Values from experiment

When NaBePO4 (P21/c, Z = 12, diffraction) is measured, the unit cell volume is 902.4 Å³.
When Nd4Te3N2 (Pnma, Z = 4, single crystal, single-crystal X-ray diffraction) is measured, the unit cell volume is 958.6 Å³.
Researchers measured ZnSc2Se4 (Fd-3m, Z = 8, powder XRD) and found that its unit cell volume is 1310 Å³.
When Li2PtF6 (P42/mnm, 18 atoms per cell, 150 K, diffraction) is measured, the unit cell volume is 196.7 Å³.
When CsLiSO4 (Pnma, 28 atoms per cell, diffraction) is measured, the unit cell volume is 453.3 Å³.
When GaAl11O17 (beta alumina, P63/mmc, Z = 2, ideal formula; beta alumina normally has excess cation) is measured, the unit cell volume is 617 Å³.
Researchers measured K3ScV2O8 (P-3m1, Z = 1, 293 K, diffraction) and found that its unit cell volume is 215 Å³.
When CsB9O14 (P2221, 96 atoms per cell, diffraction) is measured, the unit cell volume is 1217 Å³.
When Nb4AlC3 (P63/mmc, 16 atoms per cell, powder, X-ray diffraction) is measured, the unit cell volume is 204.6 Å³.
Researchers measured CoFeMnSn (alloy, F-43m, 16 atoms per cell, 300 K, powder XRD) and found that its unit cell volume is 216.2 Å³.
Researchers measured Ir2Nd (C15 Cu2Mg type, Fd-3m, 24 atoms per cell) and found that its unit cell volume is 439.8 Å³.
When Rb7Au5O2 (Immm, Z = 2, diffraction) is measured, the unit cell volume is 875.3 Å³.
When Mn3O4 (tetragonal, I41/amd, 28 atoms per cell) is measured, the unit cell volume is 311.4 Å³.
Researchers measured Ca3PbN (Pm-3m, Z = 1, powder X-ray diffraction) and found that its unit cell volume is 121.7 Å³.
When NaCl (Fm-3m, Z = 4, 295 K, diffraction) is measured, the unit cell volume is 179.3 Å³.
When Li (Fm-3m, 4 atoms per cell, 77 K, diffraction) is measured, the unit cell volume is 85.77 Å³.
Researchers measured TiCu (P4/mmm, 2 atoms per cell, diffraction) and found that its unit cell volume is 28.16 Å³.
Researchers measured PbRe2O6 (rhombohedral phase I, R-3m, hexagonal axes, Z = 9, 300 K, hexagonal setting, powder XRD) and found that its unit cell volume is 1035 Å³.
Researchers measured TiNi2Sn (Fm-3m, Z = 4) and found that its unit cell volume is 225.9 Å³.
Researchers measured CuGa2 (tetragonal, P4/mmm, Z = 1, 3-atom cell) and found that its unit cell volume is 46.77 Å³.
When RbGdS2 (R-3m, hexagonal axes, Z = 3, 293 K, diffraction) is measured, the unit cell volume is 335 Å³.
When Ce3Ni2B2N3 (I4/mmm, 20 atoms per cell, diffraction) is measured, the unit cell volume is 260.2 Å³.
When Y3Al5O12 (garnet, Ia-3d, 160 atoms per cell) is measured, the unit cell volume is 1741 Å³.
Researchers measured CuH5C6N2O4 (P21/c, 72 atoms per cell, 293 K, diffraction) and found that its unit cell volume is 748.4 Å³.
Researchers measured BaYAgTe3 (Cmcm, 24 atoms per cell, diffraction) and found that its unit cell volume is 754 Å³.
When Zn4As2O9 (P21/c, 60 atoms per cell, diffraction) is measured, the unit cell volume is 715.4 Å³.
Researchers measured Li2ZrTeO6 (R3, hexagonal axes, 30 atoms per cell, diffraction) and found that its unit cell volume is 320.8 Å³.
Researchers measured C16H16Cl4N2O6U (P-1, Z = 1, 298 K, diffraction) and found that its unit cell volume is 564.6 Å³.
Researchers measured LiTaO3 (R3c, hexagonal axes, Z = 6, 298 K, powder XRD) and found that its unit cell volume is 316 Å³.
Researchers measured Ca3SnO (Pm-3m, Z = 1, diffraction) and found that its unit cell volume is 113 Å³.
Researchers measured C18H12CuS12 (P-1, 43 atoms per cell, 293 K, diffraction) and found that its unit cell volume is 554.8 Å³.
Researchers measured PtAs2 (sperrylite, pyrite type, Pa-3, Z = 4) and found that its unit cell volume is 214.5 Å³.